First-principles data

NiPd in R3̄m was studied in r²SCAN, where its highest magnetic moment on any atom equals 1.04 μB, its saturation magnetization equals 0.52 T and its absolute DOS spin polarization at E_F equals 45 %.
Within r²SCAN+rVV10, MnNiSb₂ in P3̄m1 is found to have a highest magnetic moment on any atom of 3.80 μB, a saturation magnetization of 0.00 T, an absolute DOS spin polarization at E_F of 0.0 % and a FM stabilisation energy against the most favourable competing order of -45 meV per magnetic atom.
CsMn3CoP3 in Pmm2 was studied in r²SCAN (remark: the magnetic order is undecided), where its highest magnetic moment on any atom equals 3.58 μB, its saturation magnetization equals 0.00 T and its absolute DOS spin polarization at E_F equals 0.0 %.
Within r²SCAN+U+rVV10, CoOF in Pmmn is found to have a highest magnetic moment on any atom of 2.94 μB, a saturation magnetization of 0.00 T and a FM stabilisation energy against the most favourable competing order of -213.4 meV per magnetic atom.
Within r²SCAN, stannite copper manganese tin selenide is found to have a highest magnetic moment on any atom of 4.26 μB, a saturation magnetization of 0.00 T and a FM stabilisation energy against the most favourable competing order of -13 meV per magnetic atom.
Within r²SCAN, Eu3SiO5 in P63mc is found to have a highest magnetic moment on any atom of 6.70 μB, a saturation magnetization of 1.76 T and a FM stabilisation energy against the most favourable competing order of 7 meV per magnetic atom. Experiment gives Eu3SiO5 (P4/ncc) a saturation moment per atom of 2.23 μB (0 K).
Sr2GaOsO6 in P4/mmm was studied in r²SCAN, where its highest magnetic moment on any atom equals 1.12 μB and its saturation magnetization equals 0.25 T.
CrFI₄K₂ in P4/mmm was studied in r²SCAN+U, where its highest magnetic moment on any atom equals 2.68 μB, its saturation magnetization equals 0.00 T and its FM stabilisation energy against the most favourable competing order equals -11 meV per magnetic atom.
Within r²SCAN+U, F₆GaNi in R3̄ is found to have a highest magnetic moment on any atom of 2.25 μB, a saturation magnetization of 0.00 T and a FM stabilisation energy against the most favourable competing order of -4.4 meV per magnetic atom.
Within PBE, Ru₃Ta₂V in Cmmm is found to have a highest magnetic moment on any atom of 0.94 μB, a saturation magnetization of 0.00 T, an absolute DOS spin polarization at E_F of 0.0 % and a FM stabilisation energy against the most favourable competing order of -11 meV per magnetic atom.
Cd₃Ni₄O₈ in R3̄m was studied in r²SCAN, where its highest magnetic moment on any atom equals 1.63 μB, its saturation magnetization equals 0.00 T and its FM stabilisation energy against the most favourable competing order equals -10 meV per magnetic atom.
Within r²SCAN+U, Mn₃O₆W in R3 is found to have a highest magnetic moment on any atom of 4.19 μB, a saturation magnetization of 0.51 T and a FM stabilisation energy against the most favourable competing order of -33 meV per magnetic atom. Measurements on it find an ordered moment of 4.4 μB (Ni3TeO6-type, for Mn, 5 K, neutron powder diffraction).